Experimental results

Experiment gives Bi3Se4 (R-3m, hexagonal axes, Z = 3, diffraction) a cell volume V of 623.1 Å³.
Experiment gives Y3Ru4Ge13 (Pr3Rh4Sn13 type, Pm-3n, 40 atoms per cell) a cell volume V of 719.8 Å³.
Experiment gives CaNiN (P42/mmc, 6 atoms per cell, powder X-ray diffraction) a cell volume V of 89.88 Å³.
Experiments find that BaNi2As2 (I4/mmm, 10 atoms per cell, single crystal, 250 K, single-crystal X-ray diffraction) has a cell volume V of 200.2 Å³.
Experiments find that CdV2O4 (spinel, Fd-3m, 56 atoms per cell) has a cell volume V of 657.4 Å³.
Experiments find that C7H4 (R3c, hexagonal axes, 198 atoms per cell, 100 K, diffraction) has a cell volume V of 1803 Å³.
Experiment gives Mn3Ir (cubic, Pm-3m, 4 atoms per cell, paramagnetic state) a cell volume V of 55.74 Å³.
Experiment gives CsCaF3 (perovskite, Pm-3m, 5 atoms per cell) a cell volume V of 94.32 Å³.
Experiments find that RbCuO (I4/mmm, Z = 8, diffraction) has a cell volume V of 529.1 Å³.
Experiments find that NbO2 (I41/a, 96 atoms per cell, diffraction) has a cell volume V of 1125 Å³.
Experiments find that KPH2SO3 (Cm, Z = 2, 293 K, diffraction) has a cell volume V of 230.4 Å³.
Experiment gives Tm (hexagonal, P63/mmc, 2 atoms per cell) a cell volume V of 60.22 Å³.